First-principles data

Task: estimate the GGA-PBE result for TiBe₂ [P6/mmm].
Answer: density 3.20 g/cm^3, decomposition energy (negative if stable) 45 meV per atom, E_coh 4.40 eV atom⁻¹ and DOS at E_F 0.66 per eV per atom
In the lab, TiBe2 (Fd-3m) shows a density of 3.262 g/cm³ (X-ray density).

Q: What does r2SCAN+U give for MnSnO₄ [P2/c]?
A: The maximum magnetic moment on an individual atom is 2.60 μ_B, the magnetisation μ_0M is 0.00 T and the energy change from FM to the most stable non-FM ordering is -1.9 meV per magnetic atom.

Task: estimate the SevenNet-l3i5 (machine-learned potential) result for ZrSiC₂ [R3m] (remark: doubtful: the cell is unstable against strain in DFT).
Answer: elastic stiffness coefficient c44 27.26 GPa, Poisson's ratio (Voigt–Reuss–Hill average) 0.348, polycrystalline longitudinal sound velocity 7.149 km s⁻¹, polycrystalline shear wave velocity 3.450 km s⁻¹ and Debye temperature from elastic constants 480.1 K

Task: estimate the GGA-PBE result for NaCoCrF₆ [R3].
Answer: maximum magnetic moment on an individual atom 2.54 μ_B, magnetisation μ_0M 0.00 T and energy change from FM to the most stable non-FM ordering -3.5 meV per magnetic atom

Q: What does GGA-PBEsol give for CaThF₆ [Pmma]?
A: The theoretical minimum direct band gap is 6.31 eV.

Task: estimate the PET-OMAD-S (machine-learned potential) result for NaGe2 [P-3m1].
Answer: softest optical mode frequency at q = 0 (negative if unstable) 120.8 cm⁻¹

Q: What does r²SCAN give for CsKSi₂H₆ [R3̄m]?
A: The density is 1.86 g/cm^3 and the E_coh is 2.66 eV atom⁻¹.

Task: estimate the the study of a defect (r2SCAN, against HSE06's band edges, with one trapped carrier's self-interaction removed) result for Pb on Bi's site in LuBi2O4I [P4/mmm].
Answer: defect formation energy at mid-gap under the most favorable growth conditions 0.37 eV

Q: What does r2SCAN+D4 give for OH2SeCl4 [P1]?
A: The theoretical minimum direct band gap is 2.77 eV.

Task: estimate the GGA-PBEsol result for InAl₂NAs₂ [I4̄m2].
Answer: incompressibility 85 GPa

Q: What does PET-MAD-S 1.6 (machine-learned potential) give for CdZnTe2 [R3m]?
A: The Debye temperature from elastic constants is 189.9 K.

Task: estimate the PBE+D3(BJ) result for a sheet of In4Se3S [C2/m] (1 layer).
Answer: cleavage energy E_cl 0.29 J/m2

Q: What does r2SCAN+U give for LaCrO3 [R-3c]?
A: The largest altermagnetic band splitting is 0.14 eV and the energy by which the lowest altermagnetic ordering is favored over its best non-AM competitor is 19.1 meV per magnetic atom.

Q: What does r2SCAN+U give for NbVF₆ [P1̄]?
A: The density is 3.70 g/cm^3.

Task: estimate the a learned potential, quasi-harmonic to first order, on a structure that the potential relaxed and DFT didn't result for HT-LiCoO₂.
Answer: orientationally averaged coefficient of linear thermal expansion α at 300 K from a machine-learned interatomic potential 11.2 ppm/K, Grüneisen γ (300 K, ML potential) 1.40, α_V K_T (300 K, ML potential) 5.10 MPa/K, lattice thermal expansion coefficient (1/a)(da/dT) at 300 K with an ML potential 8.0 ppm/K, linear thermal expansion coefficient along the b axis at 300 K from a machine-learned potential 8.0 ppm/K and MLIP-predicted c-axis CTE at 300 K 17.7 ppm/K
Experimentally, LiCoO2 (R-3m) has a linear thermal expansion coefficient of 13 10⁻⁶/K (polycrystal, 95% dense, 323 to 673 K, dilatometry).

Task: estimate the r²SCAN result for SrEuBe₂Si₂ [P3̄m1].
Answer: E_form -0.39 eV atom⁻¹

Q: What does GGA-PBEsol give for CaNiF3 [Pm-3m] (remark: without LO-TO splitting)?
A: The maximum zone-center phonon frequency (no LO-TO splitting) is 452 cm⁻¹.

Task: estimate the r2SCAN+D4 result for α-BiI.
Answer: density 6.75 g/cm^3 and decomposition energy (negative if stable) 11 meV per atom

Task: estimate the WC result for Sr₃PbTe₄ [Pm3̄m].
Answer: m_e* 0.14 m_0

Q: What does r2SCAN, with polar phonons by Feynman's polaron give for LuBi2O4Cl [P4/mmm]?
A: The large-polaron mass m_pol (electrons) is 0.365 m_0.

Q: What does r²SCAN give for V2O4F [Pmmn]?
A: The density is 3.50 g/cm^3, the decomposition energy (negative if stable) is 49 meV per atom, the E_coh is 5.70 eV atom⁻¹ and the DOS at E_F is 0.20 per eV per atom.

Task: estimate the r2SCAN, of the electrons alone, at long wavelengths result for LiF [R3m].
Answer: n 1.353 and double refraction 0.004
In experiments on LiF (Fm-3m), the refractive index is 1.39 (at 580 nm).

Q: What does r2SCANh give for SnAs2O7 [C2]?
A: The theoretical band gap is 4.29 eV.

Task: estimate the r2SCAN+D4 result for SiPCl [Pnnm].
Answer: theoretical band gap 2.65 eV

Task: estimate the PBE+D3(BJ) result for a sheet of ZnSnBr6 [R3] (2 layers).
Answer: surface EA 5.13 eV

Q: What does r2SCAN+rVV10 give for ScAsO3 [R3m]?
A: The net magnetic moment μ is 0.00 μ_B/atom.

Task: estimate the GGA-PBE result for rock-salt CaO (remark: without LO-TO splitting).
Answer: maximum zone-center phonon frequency (no LO-TO splitting) 257 cm⁻¹
In the lab, CaO (Fm-3m) shows a highest zone-centre phonon of 295 cm⁻¹ (infrared dielectric response).

Q: What does r2SCAN+rVV10 give for Hg2UO4 [R-3m]?
A: The E_form is -1.98 eV atom⁻¹.

Q: What does r²SCAN give for TiC [P63/mmc] (no spin)?
A: The density is 4.81 g/cm^3, the E_coh is 6.98 eV atom⁻¹ and the DOS at E_F is 0.21 per eV per atom.
Experiment gives TiC (Fm-3m) a density of 4.9 g/cm³ (whisker). Experiment gives TiC (cubic, Fm-3m) a cohesive energy of 7.1 eV per atom (atomization energy from thermochemical data at 298 K).

Q: What does r2SCAN+U give for Na₃CoO₄ [Pmn2₁]?
A: The net magnetic moment μ is 0.50 μ_B/atom.

Task: estimate the HSE result for RbAgCuCl₃ [P2₁].
Answer: theoretical minimum direct band gap 2.66 eV, density 3.47 g/cm^3 and decomposition energy (negative if stable) 9 meV per atom

Q: What does GGA-PBEsol give for NiCu₃ [P6̄m2]?
A: The e-ph resistivity at 300 K (I ∥ ab) is 2.927 μΩ·cm, the e-ph resistivity at 300 K (I ∥ c) is 3.986 μΩ·cm and the electronic MFP λ_e (T = 300 K) is 26.76 nm.
In the lab, Cu0.75Ni0.25 (alloy, Fm-3m) shows a resistivity of 30.6 μΩ cm (polycrystal, 293 K, annealed, nominal composition).